[r2SCAN meta-GGA] Sr4InSi3 (Pmm2): plasma frequency = 2.18 eV, root-mean-square Fermi velocity = 5.03 ×10⁵ m/s, product of electrical resistivity ρ and carrier mean free path λ = 54.4 ×10⁻¹⁶ Ω m², smallest principal plasma frequency = 0.38 eV, highest plasma frequency ωp in any direction = 2.90 eV, ρλ product along the best axis = 28.1 ×10⁻¹⁶ Ω m²
[HSE06 hybrid DFT] Sr3In2O5F2 (#139): high-frequency dielectric constant ε∞ = 3.15, refractive index n = 1.78, birefringence = 0.079, sub-gap reflectivity R = 0.078, electronic polarizability volume = 18.5 Å³ per formula unit
[PBEsol+SOC] Np4O4IBr3 (I4mm): magnetic moment = 1.22 μ_B/atom
[HSE12s] antiperovskite Ca3SnO (#221): volume per atom = 22.5 Å3/atom; vs measured: volume = 22.59 Å³/atom (diffraction)
[r2SCAN meta-GGA] MnHfO3 (R-3), (0001) surface, on: cation: E_ads(H2O) on a metal or metalloid ion = -0.79 eV, E_ads(NH3) on a metal or metalloid ion = -0.95 eV, E_ads(H2O) − E_ads(NH3) on a metal or metalloid ion = 0.16 eV
[r2SCAN meta-GGA] MnAl (#129): modulus of rigidity = 48 GPa, Young's modulus E = 120 GPa
[r2SCAN+U and HSE06] olivine LiFePO4: highest LO frequency of the IR-active modes = 1169 1/cm
[r2SCAN meta-GGA] HfTiP (#62): worst-axis resistivity scaling figure of merit ρ0 × λ = 25.4 ×10⁻¹⁶ Ω m², current spin polarization = 4 %
[r2SCAN meta-GGA] BaRu2O6 (#162): K/μ = 2.65, longitudinal speed of sound = 5.28 km s⁻¹, transverse sound velocity = 2.64 km s⁻¹, mean sound speed = 2.97 km s⁻¹, characteristic Debye temperature Θ = 359 K, κ_min = 0.97 W/m-K
[r2SCAN+U] SrMnTeO6 (P312): mean on-site interatomic force constant (IFC) for Sr = 100 N/m, mean on-site interatomic force constant (IFC) for Mn = 491 N/m, mean on-site interatomic force constant (IFC) for Te = 737 N/m, mean on-site interatomic force constant (IFC) for O = 241 N/m
[rVV10] MnAsS4 (#12), 2D slab, number of layers: 1: cleavage energy Ecl = 0.40 J m⁻²
[r2SCAN meta-GGA] MgCd2SSe2 (#156): minimum optical phonon frequency ω_min at the Γ point (imaginary modes negative) = 58.92 1/cm
[r2SCAN+rVV10] RbNaPoCl6 (#149): average QTAIM atomic volume of Rb = 29.1 Å³, average QTAIM atomic volume of Na = 9.0 Å³, average QTAIM atomic volume of Po = 18.6 Å³, average QTAIM atomic volume of Cl = 36.5 Å³
[HSE06 hybrid DFT] Tl2Ca2Pb2Mg3Ge4S16 (#122): calculated lowest direct bandgap = 3.38 eV, density = 4.25 g cm⁻³, ΔE vs. competing phases = 32 meV/atom
[PET-OMAD-S (machine-learned potential)] MAX-phase Zr2InN, (11-20)-plane biaxial strain: +2%, cell clamped out of plane: minimum optical phonon frequency ω_min at the Γ point (imaginary modes negative) = 57.24 1/cm
[r2SCAN meta-GGA] YCu5 (F-43m): plasma frequency = 3.51 eV, root-mean-square Fermi velocity = 3.44 ×10⁵ m/s, product of electrical resistivity ρ and carrier mean free path λ = 16.4 ×10⁻¹⁶ Ω m²